Computed values

compound  symmetry  case  theory  remark  result  measured
orthorhombic ordered CdTe0.25Se0.75  Pmm2  Cd vacancy (VCd), 1a (0, 0, 0)  r2SCAN+rVV10 with HSE06 band edges  further charges may be stable  transition level above valence band (+2/0) 0.13 eV; transition level below conduction band (+2/0) 1.15 eV; transition level above valence band (-1/-2) 0.78 eV; transition level below conduction band (-1/-2) 0.50 eV  -
rutile (TiO2)  -  O vacancy (VO)  DD-RSH-CAM  further charges may be stable  zero phonon line (hole capture at charge +1) 3.28 eV; relaxation energy (hole capture at charge +1) 1.03 eV; mean phonon energy (hole capture at charge +1) 83 meV; lower bound on the Huang Rhys factor (hole capture at charge +1) 12.4; emission peak if radiative (hole capture at charge +1) 2.25 eV  -
La3ZnIn2  P4/mmm  -  r2SCAN+SOC  -  calculated band gap 0.00 eV  -
(10-1) monoclinic SrMo3O6(PO4)2 surface  P2_1/m  outermost layer O, subsurface MoO3, from the bulk band edges  r2SCAN+U  -  surface ionization energy 5.90 eV  -
trigonal calcium manganese antimonide CaMn2Sb2  P-3m1  -  r2SCAN+rVV10  -  rms displacement at 298 K (Ca, c) 0.108 Å; rms displacement at 298 K (Ca, perpendicular to c) 0.111 Å; rms displacement at 298 K (Mn, c) 0.105 Å; rms displacement at 298 K (Mn, perpendicular to c) 0.110 Å; rms displacement at 298 K (Sb, c) 0.097 Å; rms displacement at 298 K (Sb, perpendicular to c) 0.099 Å  -
tetragonal potassium tin oxide K2Sn2O3  P4_2/nnm  -  r2SCAN  -  volume 21.3 Å³ per atom  K2Sn2O3 (R-3m): volume = 21.28 Å³/atom (diffraction)
tetragonal Sr2CuO2F2  I4/mmm  -  r2SCAN  -  rms displacement along one axis at 0 K (Sr) 0.038 Å; rms displacement along one axis at 0 K (Cu) 0.039 Å; rms displacement along one axis at 0 K (O) 0.059 Å; rms displacement along one axis at 0 K (F) 0.061 Å  -
Co2B3  P63/mmc  -  PBEsol  -  density of states within about 0.2 eV of the Fermi level 0.477 states/eV per atom; shear modulus (Hill average) 105.8 GPa; Young's modulus (Hill average) 282.1 GPa; elastic constant C11 325.1 GPa; elastic constant C12 242.4 GPa; elastic constant C13 213.7 GPa  -
orthorhombic copper zinc germanide Cu4Zn2Ge  Cmmm  -  r2SCAN  -  field gradient Vzz (Zn) -6.95 ×10²¹ V/m²; field gradient's asymmetry (Zn) 0.72; quadrupole coupling size (Zn) 20.5 MHz; highest NQR line (Zn) 5.68 MHz; field gradient Vzz (Ge) 8.93 ×10²¹ V/m²; field gradient's asymmetry (Ge) 0.87  -
alpha-cristobalite GaPO4  -  -  G0W0 with spin-orbit coupling  -  calculated band gap 8.38 eV  GaPO4 (P3121): band gap = 7.1 eV
LaZnAsO  R-3m  (0001) surface, ending in Zn over As, from the bulk band edges  r2SCAN  -  surface electron affinity 3.36 eV  -
orthorhombic Ti5Ni6Cu intermetallic  Immm  -  r2SCAN  -  volume 13.0 Å³ per atom  -